DFT results

LiBF4 (I41/a, tetragonal) | r²SCAN | average volume per atom 10.7 Å³/atom [measured: LiBF4 (P3121): volume = 12.67 Å³/atom (200 K, diffraction)]
Ti2CO (R-3m, rhombohedral) | GGA-PBEsol | electrical resistivity at 300 K 13.4 μΩ·cm
CaSbO2I (Cmcm) | r²SCAN | self-trapped hole (STH) binding energy 0.11 eV | depth of the hole polaron level 0.60 eV
Na4Cl3F (Pm-3m, cubic) | GGA-PBEsol | average volume per atom 20.2 Å³/atom
Pb2Fe5O9 (P-3m1) | r²SCAN | magnetization M 0.00 μB/atom
AuBi (R-3m) | r2SCAN+rVV10 | magnetization M 0.00 μB/atom
Al2PSb (P-4m2) | GGA-PBEsol | average volume per atom 24.4 Å³/atom
BeTi2O4 (Fd-3m) | GGA-PBE | volumetric mass density 4.27 g cm⁻³ | energy relative to the most stable decomposition products 67 meV per atom | cohesive energy 6.60 eV per atom | Fermi-level density of states 0.50 per eV per atom
Pb2ZrTiO6 (I4mm, tetragonal) | rev-vdW-DF2 | magnetization M 0.00 μB/atom
NaScTi2O6 (Pmc21, orthorhombic) | HSE06 | calculated direct band gap 4.60 eV | volumetric mass density 4.16 g cm⁻³
Cs3NaSn4 (Cmcm, orthorhombic) | GGA-PBE | magnetization M 0.00 μB/atom
CeLaTe6 (Amm2, orthorhombic), free-standing 2D crystal, 1 layer | PBE+D3(BJ) | cleavage energy 0.53 J/m2
Ba3LaCu8P15 (C2/c, monoclinic), temperature: 300 | Boltzmann equation in PET-MAD, on a structure that the potential relaxed and DFT didn't | average κL at room temperature (MLIP, BTE) 1.33 W/(m K) | κph at room temperature along the most thermally conductive direction, from the BTE using a machine learning potential (MLP) 1.60 W/(m K) | Boltzmann-transport lattice thermal conductivity κl along the poorest-conducting direction at room temperature from a machine-learned force field 1.16 W/(m K) | max-to-min anisotropy ratio of the phonon thermal conductivity at room temperature from BTE calculations with a machine-learned force field 1.38 | κL,avg (300 K, isotopically pure, BTE, MLIP) 1.33 W/(m K) | MLIP-predicted mean relative line width of the phonon modes at room temperature from the Peierls-Boltzmann equation 2.1 %
Bi4Sb2S9, free-standing 2D crystal | HSEsol | electron affinity 5.18 eV
MgB2O4 (C2, monoclinic) | PBE0 | magnetization M 0.00 μB/atom
NaBeF3 (Cc, monoclinic) | r2SCAN+rVV10 | volumetric mass density 2.24 g cm⁻³ | energy relative to the most stable decomposition products 52 meV per atom | cohesive energy 4.84 eV per atom
Ti2Ag (I4/mmm, tetragonal) | GGA-PBEsol | average volume per atom 16.6 Å³/atom
MnFe6PtN2 (P4/mmm, tetragonal) | r²SCAN | magnetization M 2.04 μB/atom
SmInO3 (P63cm) | r²SCAN | static dielectric constant 12.6
HfTi2O6 (C2) | GGA-PBE | calculated E_gap 3.87 eV
TiCuSiH (P4/nmm, tetragonal) | r²SCAN | magnetization M 0.00 μB/atom
LaIr3Al2 (P6/mmm, hexagonal) | GGA-PBE | volumetric mass density 11.95 g cm⁻³ | energy relative to the most stable decomposition products 14 meV per atom | cohesive energy 6.35 eV per atom | Fermi-level density of states 0.65 per eV per atom
BiF5 (I4/m, tetragonal) | G₀W₀@HSE06 | lowest direct QP gap from one-shot GW starting from HSE06 6.73 eV | Eg^dir − Eg (HSE06+G0W0) 0.32 eV
Be2B2O5 (I-42m, tetragonal) | HSE06 | calculated direct band gap 8.25 eV